DFT results

- NaSmTe2 [R-3m], at 300 K: r2SCAN+rVV10 median free path of the heat carriers 17 nm, median phonon group velocity (heat-carrying modes) 1.4 km s⁻¹, median τ_ph (heat carriers) 12 ps
- C11H12O3 [P21]: r2SCAN+rVV10 ΔE_hull 202 meV atom⁻¹, cohesive energy 4.91 eV per atom, ρ_calc 1.45 g cm⁻³
- beta-ZrSb2: r2SCAN meta-GGA volume 24.3 A^3/atom [experiment: ZrSb2 (Pnnm): volume 24.13 Å³/atom (diffraction)]
- Rh(SO4)F [P-1, #2]: r2SCAN + spin-orbit coupling (remark: The undoped crystal's own electrons and holes change the coefficient by 10 μV/K or more up to 10¹⁸ per cm³ at 900 K, and the second set's often at heavier doping and lower temperature too. Those values hang on the gap, and on giving electrons and holes the same relaxation time. r2SCAN usually makes a gap too narrow. HSE06 gives these bands a gap of 3.23 eV) 900 K thermoelectric power (TEP) without doping -397 uV/K